Calculated properties

| compound | symmetry | system | expt. | theory | remark | result |
|---|---|---|---|---|---|---|
| TiSi2 (010) [Cmcm]/TiC (100) interface | - | - | - | r2SCAN+rVV10 | - | work of separation 2.71 J/m²; shortest distance across 1.85 Å; contact potential -0.0185 eV |
| Al3RhS6 | No. 148 | (11-20) slab, film thickness 9.0 Å | - | r2SCAN+D3(BJ)-ATM | - | surface ionization energy 6.56 eV |
| Sn2Ta | No. 140 | (101) slab, film thickness 6.5 Å | - | MS-PBEl | doubtful: it includes the strain energy of another functional's geometry | surface energy 1.17 J/m2 |
| lanthanum disilicate | No. 12 | O_i | - | r2SCAN with HSE06 band edges | - | zero phonon line (electron capture at charge -1) 3.26 eV |
| AuPd6Fe | No. 123 | - | - | r2SCAN | - | density 12.36 g/cm³; energy above competing phases 4 meV/atom; cohesive energy 4.21 eV/atom; states at Fermi level 0.77 per eV per atom |
| TaCu3Se3S | No. 160 | - | - | r2SCAN | - | density 5.98 g/cm³; energy above competing phases -1 meV/atom; cohesive energy 4.40 eV/atom |
| NbRb2I4Cl2 | No. 12 | - | - | HSE06 | - | sizes of the largest moments within atomic spheres (Nb) 0.62 μB |
| La6Ge2Bi | Immm | - | - | r2SCAN | - | net spin moment (with spin-orbit coupling) 2.83 μB per formula unit |
| HfBaP2O8 | No. 12 | uniaxial [001] strain of +0.75% | - | HSE06+BSE | - | binding energy of the lowest direct exciton 1.365 eV; energy of the lowest bright exciton 5.684 eV; refractive index at 589 nm with excitons 1.776 |
| TlNaAs | No. 12 | - | - | PET-MAD-S 1.6 (machine-learned potential) | - | lowest optical phonon at the zone centre (negative if imaginary) 39.99 cm⁻¹ |
| double perovskite lanthanum magnesium titanate | - | - | a = 5.564 Å (powder XRD, on the paper's own axes) | vdW-DF-cx | - | lattice constant a 5.541 Å; lattice constant b 5.577 Å; lattice constant c 9.589 Å; cell angle β 125.20 degrees |
| Co2SeO3F2 | No. 62 | - | - | r2SCAN+U | - | mean Bader basin volume (Co) 9.4 Å³; mean Bader basin volume (Se) 14.3 Å³; mean Bader basin volume (O) 13.1 Å³; mean Bader basin volume (F) 12.5 Å³ |
| C14 Cr2Ti | - | - | - | LAK | - | formation energy 0.23 eV/atom |
| PuRbBr6 | No. 12 | - | - | r2SCAN+rVV10 | - | nearest neighbours (Pu–Br) 2.68 Å; nearest neighbours (Rb–Br) 3.70 Å |
| TlHP2O7 | No. 14 | - | - | r2SCAN | - | distance to the next valence band 0.00 eV |
| aluminum nitride | - | - | bulk modulus 210 GPa (wurtzite, 300 K, adiabatic, derived from single-crystal stiffnesses) | r2SCAN+rVV10 | - | bulk modulus 212 GPa |
| SnBiTe3 | R-3 | - | - | HSE06+D3(BJ) | - | volume 33.0 Å³/atom |
| UPb2Tl3Te6 | No. 12 | - | - | HSE06 | - | computed band gap 0.74 eV |
| Bi2YSbO8 | No. 65 | - | - | r2SCAN | - | shear modulus 65.9 GPa; Young's modulus 173 GPa; Poisson ratio 0.31; density 7.34 g/cm³; hydrostatic bulk modulus 150 GPa; universal anisotropy index 2.0 |
| K2CoF4 | C2/m | - | - | r2SCAN+U | - | mean Bader charge (K) 0.89 e; mean Bader charge (Co) 1.53 e; mean Bader charge (F) -0.83 e |
| AuMn2Se4 | No. 12 | - | - | r2SCAN | - | sizes of spin moments (with spin-orbit coupling, Mn) 3.62 μB; sizes of spin moments (with spin-orbit coupling, Se) 0.12 μB; net spin moment (with spin-orbit coupling) 7.01 μB per formula unit |
| Bi2TlAg3O6 | No. 12 | - | - | PBEsol | - | electron effective mass 0.69 m_e |
| Pd3BiP | Pnma | - | - | r2SCAN | - | states at the Fermi level per eV per atom of its element (Pd 4d) 0.30; states at the Fermi level per eV per atom of its element (Bi 6s) 0.041; states at the Fermi level per eV per atom of its element (Bi 6p) 0.48; states at the Fermi level per eV per atom of its element (P 3p) 0.59 |
| ZnCdMgO3 | No. 156 | -1.5% (0001) biaxial strain | - | r2SCAN | - | lattice constant a 3.268 Å; lattice constant c 8.443 Å; density 5.320 g/cm³; mean distance to the nearest neighbour 1.991 Å; shortest distance from Cd to its first shell of neighbours 2.162 Å; longest distance from Cd to its first shell of neighbours 2.193 Å |